First-principles data

Within r²SCAN, Mn2Co2IrPtAl2 in P-4m2 is found to have a C11 of 349 GPa, a C12 of 73.7 GPa, a C13 of 155 GPa, a C33 of 269 GPa, a C44 of 136 GPa and a C66 of 54.7 GPa. CaNi4SbAs2 in P4/mmm was studied in r²SCAN, where its Ni 3d electron count per atom (filled states) equals 9.0, its EF-referenced center of mass of the occupied Ni 3d partial DOS equals -1.97 eV, its Sb 5s electron count per atom (filled states) equals 1.6, its EF-referenced center of mass of the occupied Sb 5s partial DOS equals -10.65 eV, its Sb 5p electron count per atom (filled states) equals 3.7 and its EF-referenced center of mass of the occupied Sb 5p partial DOS equals -4.48 eV. LaTiSbO6 in P312 was studied in r²SCAN, where its atomic volume equals 14 Å3/atom. Within HSE, BaRh2AsP in Cmcm is found to have a calculated band-gap energy of 0.0 eV. YSc5Cu6 in Immm was studied in r²SCAN, where its reflectivity for light of wavelength 450 nm equals 29 %, its reflectivity for light of wavelength 550 nm equals 41 %, its reflectivity for light of wavelength 633 nm equals 46 % and its reflectivity for light of wavelength 650 nm equals 47 %. OsF5 in P2_1/c was studied in r2SCAN+rVV10, where its magnitude of the Os spin magnetic moment with spin-orbit coupling equals 1.23 μ_B. Within r2SCAN+rVV10, AuTaWTe5 in C2/m is found to have an atomic volume of 26 Å3/atom. Within r2SCAN+U, Tl2Cu(CO3)2 in P21/c is found to have a largest local spin moment inside an integration sphere of 0.69 μ_B and an energy of the lowest competing magnetic order relative to the lowest altermagnetic order of -4.4 meV per magnetic atom. Experiment gives CaBr2 (Pnnm) a = 6.584, b = 6.871, c = 4.342 Å (diffraction, on the paper's own axes). CaCl2-type CaBr2 in Pnnm was studied in vdW-DF3-opt2, where its unit cell dimension a equals 6.479 Å, its cell parameter along the b axis equals 6.884 Å and its cell parameter along the c axis equals 4.283 Å. Within r²SCAN, Cu2ZnSiTe2Se2 in Fmm2 (evaluated at temperature T = 300 K) is found to have a phonon frequency below which 50% of the heat is carried for a grain size of 100 nm of 45 cm^-1 and a phonon frequency below which 90% of the heat is carried for a grain size of 100 nm of 90 cm^-1. When KCl (Fm-3m) is measured, the formation enthalpy is -436.5 kJ/mol (298 K). Within LAK, rock salt KCl in Fm-3m is found to have an E_form of -2.3 eV atom⁻¹. Within r²SCAN, ZrAuZn in I4mm is found to have a lowest zone-center optical phonon frequency (negative if imaginary) of 116.7 cm^-1. Ba2PdPt3As4 in P-4m2 was studied in r²SCAN, where its average net Bader charge per Ba atom equals 1.31 e, its average net Bader charge per Pd atom equals -0.23 e, its average net Bader charge per Pt atom equals -0.65 e and its average net Bader charge per As atom equals -0.11 e. Within r2SCAN+rVV10, CaLa5S6 in C2/m is found to have a K0 of 83 GPa. NaGaO2 in R-3m (+3% equibiaxial strain in (0001), other strain components zero) was studied in PET-OMat-S (machine-learned potential), where its lowest zone-center optical phonon frequency (negative if imaginary) equals 143.8 cm^-1. Y6CN2S2 in C2/m was studied in r²SCAN, where its interstitial electron count per f.u. equals 0.43. Within HSE, KEu2Cd2Sb3 in Pnma is found to have a calculated spin-resolved band gap (one channel) of 0.61 eV. CsRbGeTeS2 in C2/m was studied in HSE, where its calculated minimum vertical gap between the valence and conduction bands equals 2.67 eV, its bandgap calculated with spin–orbit coupling (SOC) equals 2.49 eV and its calculated minimum vertical band gap in the presence of SOC equals 2.54 eV. Al2SeS2 in C2/m was studied in r2SCAN+rVV10, where its K equals 23.5 GPa. Within r²SCAN, CaY2AgAu2Al3 in Amm2 is found to have a reflectivity for light of wavelength 450 nm of 50 %, a reflectivity for light of wavelength 550 nm of 56 %, a reflectivity for light of wavelength 633 nm of 55 % and a reflectivity for light of wavelength 650 nm of 58 %. V2O3 in P1 was studied in r2SCAN+U shifted to the HSE06 gap, where its n(0) equals 2.34, its clamped-ion dielectric permittivity ε(∞) equals 5.46, its index of refraction n for 589 nm light equals 2.44, its static electronic birefringence equals 0.071, its birefringence (λ = 589 nm) equals 0.086 and its Abbe's number equals 16. Cu12Ga3Ge in Fmm2 (+0.5% biaxial strain in the (100) plane) was studied in MACE-MPA-0 (machine-learned potential), where its atomic volume equals 13 Å3/atom. Within r²SCAN, Nb11Tc6H in I-4m2 is found to have an E_form of -0.3 eV atom⁻¹. Within r²SCAN, LaYZr2 in P4mm is found to have a ρλ product along the least favorable axis of 21.8 ×10⁻¹⁶ Ω m².